First-principles data

Within r²SCAN, La3Co2Sn3 (space group C2/m) is found to have a volume per atom of 24.8 Å³ per atom.
Within r2SCAN+U, Pb2Mn(BO3)2 (space group C2/m) is found to have a volume per atom of 12.3 Å³ per atom.
Within r²SCAN, GaTi7N8 (space group Fm-3m) is found to have a volume per atom of 9.5 Å³ per atom.
In the lab, NdSe (Fm-3m) shows a volume of 25.40 Å³/atom (diffraction). Within r2SCAN+rVV10, rock-salt NdSe is found to have a volume per atom of 26.4 Å³ per atom.
W2Rh3Zn (space group P4/mmm) was studied in r²SCAN, where its volume per atom equals 14.2 Å³ per atom.
Within r2SCAN+U+rVV10, Rb2NiCl6 (space group Fm-3m) is found to have a volume per atom of 25.1 Å³ per atom.
Within GGA-PBEsol, SrCaIrPtSn4 (space group Amm2) (+0.5% (001) biaxial strain) is found to have a volume per atom of 23.1 Å³ per atom.
When Ru (P63/mmc) is measured, the volume is 13.57 Å³/atom (diffraction). Within GFN1-xTB (tight binding), Ru (space group Im-3m) is found to have a volume per atom of 15.2 Å³ per atom.
Within r2SCAN+rVV10, PtTe5 (space group P2/m) is found to have a volume per atom of 29.1 Å³ per atom.
Within HSE, NaAg2InCl6 (space group R3) is found to have a volume per atom of 24.9 Å³ per atom.
RbK2LaBr6 (space group R3) was studied in GGA-PBEsol, where its volume per atom equals 40.5 Å³ per atom.
Within r²SCAN, HfTa2Al4 (space group I4/mmm) is found to have a volume per atom of 17.2 Å³ per atom.